* Al3P2Sb in I-4m2: HSE06@PBE calculated electronic band gap 1.63 eV
* YPt2Ga2 in I4/mmm, wavelength: 633, thickness: 10: PBE plasma energy (minimum over polarisation directions) 5.31 eV, spectral reflectance at 633 nm 68 %, plasmonic figure of merit −ε′/ε″ at 633 nm 1.12, L* 73, CIELAB a* 20, CIELAB b* 4
* VTe2, isolated sheet, two stacked monolayers, same orientation, tellurium over hollow sites: LDA (remark: doubtful) electronic density of states near the Fermi level (within about 0.2 eV) 0.582 states/eV per atom, near-EF spin polarization -11.93 %
* ThTe2 in Pnma, gap: G0W0, wavelength: 1064, thickness: 500: an independent-particle absorption spectrum (r2SCAN+rVV10, shifted to G0W0's gap) calculated energy of the absorption threshold above the fundamental gap 0.38 eV, polarization anisotropy of the absorption onset 0.81 eV, α at λ = 1064 nm 1.02 per μm, photovoltaic efficiency limit for an absorber thickness of 500 nm 16.2 %, index of refraction n for 1064 nm light 3.66, Δn(1064 nm) 0.005
* CsNaS in P4/nmm: PET-MAD-S 1.6 (machine-learned potential) cell volume per atom 29.9 Å^3/atom; vs expt.: volume = 30.43 Å³/atom (diffraction)
* zincblende MgTe: PBEsol bulk elastic modulus 37 GPa
* LiHg2AlCl6 in P1: HSE06 calculated direct gap Eg^dir 4.20 eV
* HgAl2Te4 in I-4: HSEsol cell volume per atom 31.6 Å^3/atom
* GaBPSb in P3m1: PBEsol elastic stiffness coefficient c13 26.72 GPa, elastic stiffness coefficient c33 236.6 GPa, elastic stiffness coefficient c44 47.68 GPa, Poisson's ratio (Voigt–Reuss–Hill average) 0.212, HV (empirical estimate) 9.888 GPa, polycrystalline longitudinal sound velocity 5.919 km s⁻¹
* SnP2S6 in R3: HSE06 calculated direct gap Eg^dir 2.37 eV
* Sr2BiRuO6 in C2/m: r2SCAN E_f -2.03 eV atom⁻¹
* La4O4Se3 in Amm2: r2SCAN magnetization M 0.00 μB/atom
* perovskite BaSnO3: HSE06@PBE calculated electronic band gap 2.07 eV; vs expt.: band gap = 3.1 eV (perovskite)
* Na3NbTe4 in P-43m: PBE magnetization M 0.00 μB/atom
* Nb3CN2 in P-6m2, (0001) in-plane biaxial strain of -4.5%: PET-OMat-S (machine-learned potential) cell volume per atom 10.6 Å^3/atom
* NaLuO2 in R-3m: r2SCAN theoretical density 7.29 g/cm3, E_hull (compound itself excluded from the hull) -141 meV per atom, cohesive energy 5.81 eV atom⁻¹
* Al2AsSb in P-4m2, (001) in-plane biaxial strain of -0.75%: PBE+D3(BJ) electron effective mass 0.14 m_0
* Zn3Si2S3 in R3m: r2SCAN E_f -0.46 eV atom⁻¹
* YAs2O4Cl in P2/c: r2SCAN+D4 magnetization M 0.00 μB/atom
* α-cristobalite SiO2, -2% strain applied along the [110] axis: PBE E_strained − E_unstrained 1.246 meV per atom, uniaxial stress (tension positive) -1.087 GPa
* PtB in P4/nmm: r2SCAN magnetization M 0.00 μB/atom
* HgTaO3 in P-31m: r2SCAN+rVV10 magnetization M 0.00 μB/atom
* BeMnAl2O6 in Pmn21: r2SCAN+U bulk elastic modulus 219 GPa
* ZrVSb in I4/mmm: r2SCAN width of the spectral range with hyperbolic behavior 0.00 eV, plasma energy (minimum over polarisation directions) 2.44 eV
* Cu3PaSe4 in P-43m: HSE06 calculated electronic band gap 1.30 eV
* 2H-SiC in P63mc, +1.6% biaxial strain parallel to (0001), zero out-of-plane strain: PBEsol0 calculated direct band gap 5.545 eV; vs expt.: unstrained SiC (3C, F-43m): smallest direct gap = 6.0 eV (298 K)
* SrMnSbF in P4/nmm: r2SCAN electron effective mass 2.18 m_0
* Mg3S2 in R32: PBEsol lowest zone-center optical phonon frequency (negative if imaginary) 44.24 cm^-1
* CsAgH2 in I4/mcm: r2SCAN+rVV10 theoretical density 4.58 g/cm3, E_hull (compound itself excluded from the hull) 33 meV per atom, cohesive energy 2.27 eV atom⁻¹
* K3AuCd2Sn2 in C2/m: r2SCAN+rVV10 E_f -0.28 eV atom⁻¹
* ZnB2O4 in I-4, compare: mixture: PBEsol against the same mixture ΔE vs. competing-phase mixture (PBEsol) 31 meV per atom
* CsFe2O3(OH) in P21: PBE largest atomic magnetic moment 2.28 μ_B, volume magnetization μ0M 0.48 T